When monoclinic C12H14Br2CuN2 [P21/c] is calculated with r2SCAN+rVV10 shifted to the HSE06 gap, the refractive index extrapolated to infinite wavelength is 1.79, the electronic part of the relative permittivity (εel) is 3.19, the index of refraction at 589 nm is 1.83, the zero-frequency electronic birefringence Δn(0) is 0.180, the birefringence at 589 nm is 0.182 and the Abbe number Vd is 21.

We ran r2SCAN shifted to the HSE06 gap on tetragonal Ga3CuAs2Se2 [P-4m2] and found that its refractive index extrapolated to infinite wavelength is 3.10, its electronic part of the relative permittivity (εel) is 9.58, its index of refraction at 589 nm is 3.39, its zero-frequency electronic birefringence Δn(0) is 0.063, its birefringence at 589 nm is 0.237 and its photon energy at which the direct absorption coefficient reaches 1 μm⁻¹ is 1.01 eV.

We ran r2SCAN+rVV10 shifted to the HSE06 gap on La2Te2S [Cmc21] and found that its refractive index extrapolated to infinite wavelength is 2.79, its electronic part of the relative permittivity (εel) is 7.76, its index of refraction at 589 nm is 3.18, its zero-frequency electronic birefringence Δn(0) is 0.053, its birefringence at 589 nm is 0.080 and its photon energy at which the direct absorption coefficient reaches 1 μm⁻¹ is 2.19 eV.

When orthorhombic Pb3O2I2 [Pnma] is calculated with r2SCAN shifted to the HSE06 gap + spin-orbit coupling, the refractive index extrapolated to infinite wavelength is 2.49, the electronic part of the relative permittivity (εel) is 6.19, the index of refraction at 589 nm is 2.72, the zero-frequency electronic birefringence Δn(0) is 0.038, the birefringence at 589 nm is 0.059 and the photon energy at which the direct absorption coefficient reaches 1 μm⁻¹ is 2.75 eV.

When orthorhombic CdNa2Te2 [Ibam] is calculated with r2SCAN+rVV10 shifted to the HSE06 gap, the refractive index extrapolated to infinite wavelength is 2.44, the electronic part of the relative permittivity (εel) is 5.94, the index of refraction at 589 nm is 2.72, the zero-frequency electronic birefringence Δn(0) is 0.081, the birefringence at 589 nm is 0.116 and the photon energy at which the direct absorption coefficient reaches 1 μm⁻¹ is 2.33 eV.

We ran r2SCAN+U shifted to the HSE06 gap on monoclinic Cr2LiF6 [Pc] and found that its refractive index extrapolated to infinite wavelength is 1.62, its electronic part of the relative permittivity (εel) is 2.63, its index of refraction at 589 nm is 1.73, its zero-frequency electronic birefringence Δn(0) is 0.053, its birefringence at 589 nm is 0.128 and its photon energy at which the direct absorption coefficient reaches 1 μm⁻¹ is 2.63 eV.

We ran r2SCAN shifted to the HSE06 gap on YBO3 [Pnma] and found that its refractive index extrapolated to infinite wavelength is 1.74, its electronic part of the relative permittivity (εel) is 3.03, its index of refraction at 589 nm is 1.76, its zero-frequency electronic birefringence Δn(0) is 0.047, its birefringence at 589 nm is 0.049 and its Abbe number Vd is 60.

In the lab, Mg3(PO4)2 (farringtonite, P21/c) shows a refractive index of 1.559 (at 589 nm, greatest principal value, natural mineral). We ran r2SCAN shifted to the HSE06 gap on Mg3(PO4)2 [P-1] and found that its refractive index extrapolated to infinite wavelength is 1.60, its electronic part of the relative permittivity (εel) is 2.55, its index of refraction at 589 nm is 1.61, its zero-frequency electronic birefringence Δn(0) is 0.011, its birefringence at 589 nm is 0.011 and its Abbe number Vd is 87.

We ran r2SCAN+U shifted to the HSE06 gap on Sr2CeMnO6 [P21/c] and found that its refractive index extrapolated to infinite wavelength is 2.23, its electronic part of the relative permittivity (εel) is 4.97, its index of refraction at 589 nm is 2.33, its zero-frequency electronic birefringence Δn(0) is 0.015, its birefringence at 589 nm is 0.017 and its Abbe number Vd is 15.

When triclinic C13H17NO3S3 [P-1] is calculated with r2SCAN+rVV10 shifted to the HSE06 gap, the refractive index extrapolated to infinite wavelength is 1.75, the electronic part of the relative permittivity (εel) is 3.07, the index of refraction at 589 nm is 1.78, the zero-frequency electronic birefringence Δn(0) is 0.126, the birefringence at 589 nm is 0.141 and the Abbe number Vd is 33.

We ran r2SCAN shifted to the HSE06 gap on rhombohedral ZnCd4S5 [R3m] and found that its refractive index extrapolated to infinite wavelength is 2.29, its electronic part of the relative permittivity (εel) is 5.26, its index of refraction at 589 nm is 2.49, its zero-frequency electronic birefringence Δn(0) is 0.019, its birefringence at 589 nm is 0.005 and its photon energy at which the direct absorption coefficient reaches 1 μm⁻¹ is 2.24 eV.

When monoclinic BiNdNa2Te4 [P2/m] is calculated with r2SCAN+rVV10 shifted to the HSE06 gap, the refractive index extrapolated to infinite wavelength is 3.07, the electronic part of the relative permittivity (εel) is 9.42, the index of refraction at 589 nm is 3.84, the zero-frequency electronic birefringence Δn(0) is 0.269, the birefringence at 589 nm is 0.694 and the photon energy at which the direct absorption coefficient reaches 1 μm⁻¹ is 2.13 eV.

We ran r2SCAN+rVV10 shifted to the HSE06 gap on C7H10N2O6 [P21] and found that its refractive index extrapolated to infinite wavelength is 1.63, its electronic part of the relative permittivity (εel) is 2.64, its index of refraction at 589 nm is 1.65, its zero-frequency electronic birefringence Δn(0) is 0.204, its birefringence at 589 nm is 0.216 and its Abbe number Vd is 47.

When triclinic PuCuAg2Cl8 [P-1] is calculated with r2SCAN+rVV10 shifted to the HSE06 gap, the refractive index extrapolated to infinite wavelength is 2.39, the electronic part of the relative permittivity (εel) is 5.70, the index of refraction at 589 nm is 1.95, the zero-frequency electronic birefringence Δn(0) is 0.644, the birefringence at 589 nm is 1.397 and the photon energy at which the direct absorption coefficient reaches 1 μm⁻¹ is 1.43 eV.

When trigonal Np2PbRb3O9 [P-3m1] is calculated with r2SCAN shifted to the HSE06 gap, the refractive index extrapolated to infinite wavelength is 2.58, the electronic part of the relative permittivity (εel) is 6.64, the index of refraction at 589 nm is 3.70, the zero-frequency electronic birefringence Δn(0) is 0.041, the birefringence at 589 nm is 0.052 and the photon energy at which the direct absorption coefficient reaches 1 μm⁻¹ is 1.13 eV.

When orthorhombic lithium hexachloroiridate(IV) [Pnnm] is calculated with r2SCAN shifted to the HSE06 gap, the refractive index extrapolated to infinite wavelength is 2.23, the electronic part of the relative permittivity (εel) is 4.99, the index of refraction at 589 nm is 1.85, the zero-frequency electronic birefringence Δn(0) is 0.257, the birefringence at 589 nm is 0.599 and the photon energy at which the direct absorption coefficient reaches 1 μm⁻¹ is 1.43 eV.

When CsCrF6 [R-3m] is calculated with r2SCAN+U shifted to the HSE06 gap, the refractive index extrapolated to infinite wavelength is 1.63, the electronic part of the relative permittivity (εel) is 2.65, the index of refraction at 589 nm is 1.67, the zero-frequency electronic birefringence Δn(0) is 0.008, the birefringence at 589 nm is 0.011 and the Abbe number Vd is 21.

We ran r2SCAN shifted to the HSE06 gap on Cs4CaCd3F12 [Im-3m] and found that its refractive index extrapolated to infinite wavelength is 1.55, its electronic part of the relative permittivity (εel) is 2.41, its index of refraction at 589 nm is 1.56, its Abbe number Vd is 76, its photon energy at which the direct absorption coefficient reaches 1 μm⁻¹ is 7.21 eV and its calculated absorption threshold measured from the band-gap energy is 1.21 eV.

When orthorhombic MgRa2P2 [Cmc21] is calculated with r2SCAN+rVV10 shifted to the HSE06 gap, the refractive index extrapolated to infinite wavelength is 2.79, the electronic part of the relative permittivity (εel) is 7.79, the index of refraction at 589 nm is 3.35, the zero-frequency electronic birefringence Δn(0) is 0.102, the birefringence at 589 nm is 0.219 and the photon energy at which the direct absorption coefficient reaches 1 μm⁻¹ is 1.70 eV.

When orthorhombic silver(I) tetrafluoroborate [Cmcm] is calculated with r2SCAN shifted to the HSE06 gap, the refractive index extrapolated to infinite wavelength is 1.44, the electronic part of the relative permittivity (εel) is 2.06, the index of refraction at 589 nm is 1.44, the zero-frequency electronic birefringence Δn(0) is 0.011, the birefringence at 589 nm is 0.011 and the Abbe number Vd is 95.

We ran r2SCAN shifted to the HSE06 gap on monoclinic Ti8K2O17 [C2/m] and found that its refractive index extrapolated to infinite wavelength is 2.07, its electronic part of the relative permittivity (εel) is 4.30, its index of refraction at 589 nm is 2.14, its zero-frequency electronic birefringence Δn(0) is 0.161, its birefringence at 589 nm is 0.179 and its Abbe number Vd is 23.

When cubic zinc chloroborate [F-43c] is calculated with r2SCAN shifted to the HSE06 gap, the refractive index extrapolated to infinite wavelength is 1.74, the electronic part of the relative permittivity (εel) is 3.01, the index of refraction at 589 nm is 1.75, the Abbe number Vd is 71, the photon energy at which the direct absorption coefficient reaches 1 μm⁻¹ is 7.03 eV and the calculated absorption threshold measured from the band-gap energy is 0.21 eV.

We ran r2SCAN+rVV10 shifted to the HSE06 gap on orthorhombic FeBiBa2S5 [Pnma] and found that its refractive index extrapolated to infinite wavelength is 2.53, its electronic part of the relative permittivity (εel) is 6.39, its index of refraction at 589 nm is 2.78, its zero-frequency electronic birefringence Δn(0) is 0.026, its birefringence at 589 nm is 0.058 and its photon energy at which the direct absorption coefficient reaches 1 μm⁻¹ is 2.42 eV.

When orthorhombic Al2CaSiN4 [Pmn21] is calculated with r2SCAN shifted to the HSE06 gap, the refractive index extrapolated to infinite wavelength is 2.05, the electronic part of the relative permittivity (εel) is 4.19, the index of refraction at 589 nm is 2.09, the zero-frequency electronic birefringence Δn(0) is 0.030, the birefringence at 589 nm is 0.034 and the Abbe number Vd is 36.

We ran r2SCAN shifted to the HSE06 gap on trigonal GaEuLiF6 [P-31c] and found that its refractive index extrapolated to infinite wavelength is 1.46, its electronic part of the relative permittivity (εel) is 2.15, its index of refraction at 589 nm is 1.48, its zero-frequency electronic birefringence Δn(0) is 0.008, its birefringence at 589 nm is 0.011 and its photon energy at which the direct absorption coefficient reaches 1 μm⁻¹ is 4.35 eV.

We ran r2SCAN+U shifted to the HSE06 gap on Mg2TaVO6 [P21/m] and found that its refractive index extrapolated to infinite wavelength is 2.06, its electronic part of the relative permittivity (εel) is 4.26, its index of refraction at 589 nm is 2.12, its zero-frequency electronic birefringence Δn(0) is 0.065, its birefringence at 589 nm is 0.082 and its Abbe number Vd is 23.

We ran r2SCAN+rVV10 shifted to the HSE06 gap on monoclinic UY2Rb2S6 [C2/m] and found that its refractive index extrapolated to infinite wavelength is 2.03, its electronic part of the relative permittivity (εel) is 4.14, its index of refraction at 589 nm is 2.10, its zero-frequency electronic birefringence Δn(0) is 0.136, its birefringence at 589 nm is 0.164 and its Abbe number Vd is 20.

When Ca2ZnAs2 [Ibam] is calculated with r2SCAN shifted to the HSE06 gap, the refractive index extrapolated to infinite wavelength is 3.01, the electronic part of the relative permittivity (εel) is 9.07, the index of refraction at 589 nm is 3.57, the zero-frequency electronic birefringence Δn(0) is 0.102, the birefringence at 589 nm is 0.179 and the photon energy at which the direct absorption coefficient reaches 1 μm⁻¹ is 1.77 eV.

We ran r2SCAN+rVV10 shifted to the HSE06 gap on triclinic C9H12BrN3O4S [P-1] and found that its refractive index extrapolated to infinite wavelength is 1.78, its electronic part of the relative permittivity (εel) is 3.17, its index of refraction at 589 nm is 1.84, its zero-frequency electronic birefringence Δn(0) is 0.407, its birefringence at 589 nm is 0.523 and its Abbe number Vd is 14.

Experiment gives ZnS (F-43m) a refractive index of 2.34 (at 671 nm). Experiment gives ZnS (cubic, F-43m) an electronic permittivity of 5.13. Experiment gives ZnS (wurtzite, P63mc) a size of the birefringence of 0.004 (single crystal, at 1400 nm). When 8H-zinc sulphide is calculated with r2SCAN shifted to the HSE06 gap, the refractive index extrapolated to infinite wavelength is 2.28, the electronic part of the relative permittivity (εel) is 5.21, the index of refraction at 589 nm is 2.37, the zero-frequency electronic birefringence Δn(0) is 0.004, the birefringence at 589 nm is 0.005 and the Abbe number Vd is 20.

When monoclinic PaNd2Rb2S6 [C2/m] is calculated with r2SCAN+rVV10 shifted to the HSE06 gap, the refractive index extrapolated to infinite wavelength is 2.12, the electronic part of the relative permittivity (εel) is 4.48, the index of refraction at 589 nm is 2.38, the zero-frequency electronic birefringence Δn(0) is 0.196, the birefringence at 589 nm is 0.609 and the photon energy at which the direct absorption coefficient reaches 1 μm⁻¹ is 1.93 eV.

We ran r2SCAN shifted to the HSE06 gap on monoclinic potassium yttrium carbonate [C2/c] and found that its refractive index extrapolated to infinite wavelength is 1.63, its electronic part of the relative permittivity (εel) is 2.67, its index of refraction at 589 nm is 1.65, its zero-frequency electronic birefringence Δn(0) is 0.123, its birefringence at 589 nm is 0.129 and its Abbe number Vd is 61.